DFT results

[PET-OMAD, anharmonic (SCPH), at 300 K (on a structure that the potential relaxed and DFT didn't)] Au1 K1 Na2 Te1 in I4mm, temperature: 300: equilibrium volume at 300 K (SCPH, MLIP) = 31.55 Å^3/atom, SCPH vibrational entropy S_vib at 300 K (MLIP) = 236.5 J/(mol K)
[PET-MAD, anharmonic (SCPH), at 300 K, on a structure that the potential relaxed and DFT didn't] Al1 Cs1 F6 Mg1 in Imma, temperature: 300: equilibrium volume at 300 K (SCPH, MLIP) = 14.38 Å^3/atom, SCPH vibrational entropy S_vib at 300 K (MLIP) = 210.6 J/(mol K)
[PET-MAD, anharmonic (SCPH), at 300 K, on a structure that the potential relaxed and DFT didn't] Ba1 Hg2 Sn2 in I4/mmm, temperature: 300: equilibrium volume at 300 K (SCPH, MLIP) = 30.76 Å^3/atom, SCPH vibrational entropy S_vib at 300 K (MLIP) = 272.0 J/(mol K)
[PET-MAD, anharmonic (SCPH), at 300 K, on a structure that the potential relaxed and DFT didn't] BaCu2Te2 in Pnma, temperature: 300: equilibrium volume at 300 K (SCPH, MLIP) = 26.14 Å^3/atom, SCPH vibrational entropy S_vib at 300 K (MLIP) = 227.0 J/(mol K)
[PET-MAD, anharmonic (SCPH), at 300 K, on a structure that the potential relaxed and DFT didn't] As1 Na2 Sb1 Se4 in P1, temperature: 300: equilibrium volume at 300 K (SCPH, MLIP) = 28.18 Å^3/atom, SCPH vibrational entropy S_vib at 300 K (MLIP) = 330.4 J/(mol K)
[PET-OMAD, anharmonic (SCPH), at 300 K, on a structure that the potential relaxed and DFT didn't] half-Heusler ZrPdSn, temperature: 300: equilibrium volume at 300 K (SCPH, MLIP) = 21.08 Å^3/atom, SCPH vibrational entropy S_vib at 300 K (MLIP) = 105.6 J/(mol K); vs experiment: volume = 21.05 Å³/atom (diffraction)
[PET-OMAD, anharmonic (SCPH), at 300 K (on a structure that the potential relaxed and DFT didn't)] Cd1 Sn1 Te4 Tl2 in I-42m, temperature: 300: equilibrium volume at 300 K (SCPH, MLIP) = 31.92 Å^3/atom, SCPH vibrational entropy S_vib at 300 K (MLIP) = 431.2 J/(mol K); vs experiment: volume = 32.02 Å³/atom (175 K, diffraction)
[PET-MAD, anharmonic (SCPH), at 300 K, on a structure that the potential relaxed and DFT didn't] Cu1 Na1 Se1 in P4/nmm, temperature: 300: equilibrium volume at 300 K (SCPH, MLIP) = 19.17 Å^3/atom, SCPH vibrational entropy S_vib at 300 K (MLIP) = 118.5 J/(mol K); vs experiment: volume = 19.11 Å³/atom (diffraction)
[PET-MAD, anharmonic (SCPH), at 300 K, on a structure that the potential relaxed and DFT didn't] Mg1 Rb1 Sb1 in P4/nmm, temperature: 300: equilibrium volume at 300 K (SCPH, MLIP) = 34.48 Å^3/atom, SCPH vibrational entropy S_vib at 300 K (MLIP) = 126.3 J/(mol K)
[PET-OMAD, anharmonic (SCPH), at 300 K, on a structure that the potential relaxed and DFT didn't] MgZn3Te4 in I-42m, temperature: 300: equilibrium volume at 300 K (SCPH, MLIP) = 29.52 Å^3/atom, SCPH vibrational entropy S_vib at 300 K (MLIP) = 327.2 J/(mol K)
[PET-OMat, anharmonic (SCPH), at 300 K (on a structure that the potential relaxed and DFT didn't)] cubic manganese hexafluorozirconate (MnZrF6), temperature: 300: equilibrium volume at 300 K (SCPH, MLIP) = 17.98 Å^3/atom, SCPH vibrational entropy S_vib at 300 K (MLIP) = 224.0 J/(mol K)
[PET-OMAD, anharmonic (SCPH), at 300 K, on a structure that the potential relaxed and DFT didn't] Al1 Sb1 Sr1 Te1 in P3m1, temperature: 300: equilibrium volume at 300 K (SCPH, MLIP) = 33.03 Å^3/atom, SCPH vibrational entropy S_vib at 300 K (MLIP) = 165.6 J/(mol K)